Calculated properties

## Al2ScB6 (#191)
r2SCAN, from the optical spectrum results
plasma frequency of the conduction electrons: 5.75 eV

## Mg2La6P3S4 (#166)
r2SCAN+rVV10, from the optical spectrum results
plasma frequency of the conduction electrons: 3.19 eV

## GeAs3Se6 (#146), wavelength: 2070, thickness: 10
r2SCAN, from the optical spectrum results
plasma frequency of the conduction electrons: 1.51 eV

## Sc3O4 (Fd-3m)
r2SCAN, from the optical spectrum results
plasma frequency of the conduction electrons: 2.84 eV

## Zr15MgLi4N20 (#6)
r2SCAN, from the optical spectrum results
plasma frequency of the conduction electrons: 3.32 eV

## La3BiO2 (I4/mmm)
r2SCAN, from the optical spectrum results
plasma frequency of the conduction electrons: 3.51 eV

## MoTaBa2O6 (#123)
r2SCAN, from the optical spectrum results
plasma frequency of the conduction electrons: 2.00 eV

## WTi (#65)
r2SCAN, from the optical spectrum results
plasma frequency of the conduction electrons: 6.88 eV

## Co4La8Sr (#87)
r2SCAN, from the optical spectrum results
plasma frequency of the conduction electrons: 2.22 eV

## IrTe2 (P2/m)
r2SCAN, from the optical spectrum results
plasma frequency of the conduction electrons: 1.92 eV
measured: IrTe2 (P-3m1): plasma energy 4.84 eV (single crystal, in the basal plane, 300 K, reflectance)

## ReVFeSr3O9 (#156)
r2SCAN, from the optical spectrum results
plasma frequency of the conduction electrons: 1.53 eV

## ordered Hf0.5Zr0.5N (#166), wavelength: 633, thickness: 10
r2SCAN, from the optical spectrum results
plasma frequency of the conduction electrons: 3.12 eV

## GaAuMg (#62)
r2SCAN, from the optical spectrum results
plasma frequency of the conduction electrons: 5.84 eV

## Pd5AgAs (P4/mmm)
r2SCAN, from the optical spectrum results
plasma frequency of the conduction electrons: 5.19 eV

## Tm5S7 (#12)
r2SCAN+rVV10, from the optical spectrum results
plasma frequency of the conduction electrons: 2.30 eV

## SnHf2 (#62)
r2SCAN+rVV10, from the optical spectrum results
plasma frequency of the conduction electrons: 2.25 eV